First-principles data

crystal, space group, system, theory, average volume per atom [Å³/atom], expt.
monoclinic Tb2CeK3S6, No. 12, -, r²SCAN+rVV10, 26.4, -
tetragonal Pt2TbGe2, No. 129, -, r2SCAN meta-GGA, 18.4, -
rhombohedral GdKSe2, No. 166, -, r²SCAN+rVV10, 29.1, -
brownmillerite-type In2Sr2O5, -, -, PET-MAD-S 1.6 (machine-learned potential), 15.6, volume 15.46 Å³/atom (diffraction)
trigonal B6As5N, No. 157, -, GGA-PBEsol, 12.1, -
monoclinic PbAs, No. 12, -, rev-vdW-DF2, 30.4, -
tetragonal Pt8Ti, No. 139, -, optB88-vdW, 15.6, volume 14.96 Å³/atom (diffraction)
tetragonal Zn4S2SeTe, No. 121, -, r2SCAN meta-GGA, 22.4, -
tetragonal SnCoAu2, No. 123, -, r2SCAN meta-GGA, 17.9, -
rhombohedral ordered Zr0.75Ti0.25S2, No. 166, at 2 GPa, PET-OMAD-S+D3(BJ) (machine-learned potential), 19.3, -
antifluorite dilithium telluride, No. 225, -, rev-vdW-DF2, 22.8, volume 22.93 Å³/atom (diffraction)
tetragonal ordered Sc0.5Al0.5N, No. 115, at 3 GPa, PET-MAD-S 1.6 (machine-learned potential), 12.2, -